Simulation summary

At the DFT-HSE06 level, orthorhombic Na2WO2F4 (space group Pbcn) shows a calculated min. direct gap of 5.93 eV, a calculated band gap including spin-orbit coupling of 5.76 eV and a calculated minimum direct band gap with spin-orbit coupling of 5.84 eV. At the GW (G0W0@r2SCAN) level, rhombohedral BaRuF6 (space group R-3m) shows a calculated min. direct gap of 3.56 eV, a QP renormalization factor Z_VBM of 0.76 and a Z(CBM) of 0.76. At the DFT-HSE06 level, monoclinic ZnVO3F (space group P2_1/m) shows a calculated min. direct gap of 4.13 eV and a calculated band gap including spin-orbit coupling of 4.04 eV. At the DFT-HSE06 level, orthorhombic Cd2ZnSe2S (space group Cmc2_1) shows a calculated min. direct gap of 1.98 eV and a calculated band gap including spin-orbit coupling of 1.90 eV. At the DFT-r2SCAN level, monoclinic Ba3Bi2O8 (space group C2/c) (ISPIN = 1) shows a calculated min. direct gap of 1.90 eV. According to DFT-HSE06, triclinic Ca4ZrN4 (space group P-1) has a calculated min. direct gap of 2.25 eV and a calculated band gap including spin-orbit coupling of 2.15 eV. According to DFT-HSE06, tetragonal KTlCl4 (space group I4_1/a) has a calculated min. direct gap of 3.65 eV, a calculated band gap including spin-orbit coupling of 3.64 eV and a calculated minimum direct band gap with spin-orbit coupling of 3.64 eV. According to DFT-HSE06, tetragonal CsCaICl2 (space group P4/mmm) has a calculated min. direct gap of 6.02 eV, a calculated band gap including spin-orbit coupling of 5.62 eV and a calculated minimum direct band gap with spin-orbit coupling of 5.69 eV. According to DFT-HSE06, monoclinic AgCrZrS4 (space group P2) has a calculated min. direct gap of 1.84 eV. At the DFT-HSE06 level, tetragonal AgMg2GaSe4 (space group I-42m) shows a calculated min. direct gap of 2.53 eV and a calculated band gap including spin-orbit coupling of 2.47 eV. At the DFT-HSE06 level, trigonal Mg(NO3)2 (space group P-3m1) shows a calculated min. direct gap of 3.89 eV and a calculated band gap including spin-orbit coupling of 3.89 eV. At the DFT-HSE06 level, rhombohedral Rb3K3CaBr8 (space group R-3m) shows a calculated min. direct gap of 5.68 eV, a calculated band gap including spin-orbit coupling of 5.50 eV and a calculated minimum direct band gap with spin-orbit coupling of 5.50 eV. At the DFT-HSE06 level, HgBeTe2 (space group P42/m) shows a calculated min. direct gap of 2.09 eV and a calculated band gap including spin-orbit coupling of 1.91 eV. At the DFT-HSE06 level, rhombohedral Cm2H4Te (space group R-3m) shows a calculated min. direct gap of 2.56 eV and a calculated band gap including spin-orbit coupling of 1.93 eV. According to DFT-r2SCAN, HfZrRh2Sb2 (space group Pm) has a calculated min. direct gap of 1.26 eV and a calculated band gap including spin-orbit coupling of 1.22 eV. At the DFT-HSE06 level, Rb2TeBr4F2 (space group C2/m) shows a calculated min. direct gap of 3.23 eV, a calculated band gap including spin-orbit coupling of 2.79 eV and a calculated minimum direct band gap with spin-orbit coupling of 3.09 eV. At the DFT-HSE06 level, orthorhombic FrY2CuS4 (space group Cmcm) shows a calculated min. direct gap of 1.98 eV, a calculated band gap including spin-orbit coupling of 1.95 eV and a calculated minimum direct band gap with spin-orbit coupling of 1.97 eV. At the DFT-HSE06 level, rhombohedral Y3BiO6 (space group R-3) shows a calculated min. direct gap of 3.86 eV, a calculated band gap including spin-orbit coupling of 3.40 eV and a calculated minimum direct band gap with spin-orbit coupling of 3.41 eV. At the DFT-HSE06 level, orthorhombic SnO2 (space group Pbcn) shows a calculated min. direct gap of 3.02 eV, a calculated band gap including spin-orbit coupling of 3.02 eV and a calculated minimum direct band gap with spin-orbit coupling of 3.02 eV. As measured, SnO2 (P42/mnm) has a band gap of 3.6 eV (bulk). As measured, SnO2 (rutile, P42/mnm) has a band gap of 3.8 eV (powder, UV-vis-NIR diffuse reflectance). At the DFT-HSE06 level, alpha-BP3N6 shows a calculated min. direct gap of 6.00 eV and a calculated band gap including spin-orbit coupling of 5.98 eV. At the DFT-HSE06 level, tetragonal Tl3Hg2Cl7 (space group I4/mmm) shows a calculated min. direct gap of 2.42 eV, a calculated band gap including spin-orbit coupling of 1.55 eV and a calculated minimum direct band gap with spin-orbit coupling of 2.40 eV. At the DFT-HSE06 level, monoclinic Na4SrGe2Se6 (space group C2) shows a calculated min. direct gap of 3.27 eV and a calculated band gap including spin-orbit coupling of 3.05 eV. According to DFT-HSE06, Sc4In2O9 (space group P-3c1) has a calculated min. direct gap of 5.47 eV, a calculated band gap including spin-orbit coupling of 5.46 eV, a crystallographic density D_x of 5.11 g/cc and an energy relative to competing phases of 46 meV atom⁻¹. At the DFT-r2SCAN level, ZnSnP2O7 (space group P-1) shows a calculated min. direct gap of 4.24 eV and a calculated band gap including spin-orbit coupling of 4.12 eV.